Calculations on SrMg4Ge3 (strontium magnesium germanide) in #123 with PBEsol yield a volume per atom of 22 Å³/atom.
Calculations on sodium germanate in #36 with r2SCAN yield a volume per atom of 14 Å³/atom. Experimentally, it has a volume of 13.78 Å³/atom (diffraction).
Calculations on ScTi4N5 (scandium titanium nitride) in #12 with r2SCAN yield a volume per atom of 10 Å³/atom.
With PBEsol, we obtain for VPd7 in Fm-3m a volume per atom of 14 Å³/atom.
Calculations on intermetallic HfRuNiAl in #216 with optB86b-vdW yield a volume per atom of 15 Å³/atom.
With r2SCAN, we obtain for Ca2AgAu in P21/m a volume per atom of 26 Å³/atom.
Calculations on Hg2SnZnPb4Te8 in #12 with PET-MAD-S 1.6 (machine-learned potential) yield a volume per atom of 32 Å³/atom.
Calculations on intermetallic PdAgAu4 in #12 with r2SCAN yield a volume per atom of 17 Å³/atom.
With PBEsol, we obtain for ordered Mg0.5Zn0.5O in #129 (-1% isotropic strain within the (001) plane) a volume per atom of 9 Å³/atom.
With r2SCAN+rVV10, we obtain for CsRb2I3 (cesium rubidium iodide) in #164 a volume per atom of 51 Å³/atom.
With vdW-DF-cx, we obtain for ordered CdS0.75Te0.25 in #8 a volume per atom of 27 Å³/atom.
Calculations on DyMn2O6 in P-31m with r2SCAN yield a volume per atom of 11 Å³/atom.
Calculations on K2Zn6O7 (potassium zinc oxide) in #136 with r2SCAN yield a volume per atom of 13 Å³/atom. Experiment gives K2Zn6O7 (P42nm) a volume of 13.20 Å³/atom (diffraction).
Calculations on tantalum disilicide in #70 with HSE06 yield a volume per atom of 15 Å³/atom. When TaSi2 (P6422) is measured, the volume is 14.47 Å³/atom (diffraction).
Calculations on Al2Mn5K3Ge2O18 in #12 with r2SCAN+rVV10 yield a volume per atom of 11 Å³/atom.
Calculations on Ca5LaN4 (calcium lanthanum nitride) in #12 with PBEsol yield a volume per atom of 20 Å³/atom.
Calculations on ordered HgS0.4Se0.2Te0.4 in #119 with r2SCAN yield a volume per atom of 30 Å³/atom.
With rev-vdW-DF2, we obtain for Ta2CAs2 in #166 a volume per atom of 16 Å³/atom.
Calculations on molybdenum monoxide in #115 with r2SCAN+U yield a volume per atom of 13 Å³/atom.
Calculations on 1T-platinum ditelluride (-0.8% isotropic strain within the (0001) plane) with HSE06 yield a volume per atom of 25 Å³/atom. When unstrained PtTe2 (P-3m1) is measured, the volume is 24.43 Å³/atom (diffraction).
With r2SCAN, we obtain for Mn2Pd8Si in Immm a volume per atom of 15 Å³/atom.
With PET-OMAD-S (machine-learned potential), we obtain for ordered Ba0.5Sr0.5IrGe3 in #38 a volume per atom of 20 Å³/atom.
With r2SCAN, we obtain for a random alloy of Mo0.5Mn0.5B in Cmcm a volume per atom of 10 Å³/atom.
With r2SCAN, we obtain for intermetallic TaCoGa in #189 a volume per atom of 14 Å³/atom.
Calculations on NaBa2AgBr6 (sodium barium silver bromide) in #146 with PET-OMat-S (machine-learned potential) yield a volume per atom of 37 Å³/atom.
Calculations on ordered CoAs0.5P0.5 in #31 with r2SCAN yield a volume per atom of 12 Å³/atom.
With r2SCAN+U, we obtain for Cs2InPuCl6 (cesium indium plutonium chloride) in #14 a volume per atom of 37 Å³/atom.
Calculations on A15 AuNb3 with r2SCAN yield a volume per atom of 18 Å³/atom. In experiments on AuNb3 (Pm-3n), the volume is 17.66 Å³/atom (diffraction).
Calculations on AuTiF6 in C2/m with r2SCAN+U+rVV10 yield a volume per atom of 14 Å³/atom.
With r2SCAN+SOC, we obtain for intermetallic CaAuBi2 in #129 a volume per atom of 27 Å³/atom.
With HSEsol+SOC, we obtain for AgInGa5 in P4/mmm (-1.2% biaxial strain in the (110) plane) a volume per atom of 19 Å³/atom.
With r2SCAN+rVV10, we obtain for alpha-potassium nitrate in #62 a volume per atom of 15 Å³/atom. In experiments on KNO3 (Pnma), the volume is 15.96 Å³/atom (298 K, diffraction).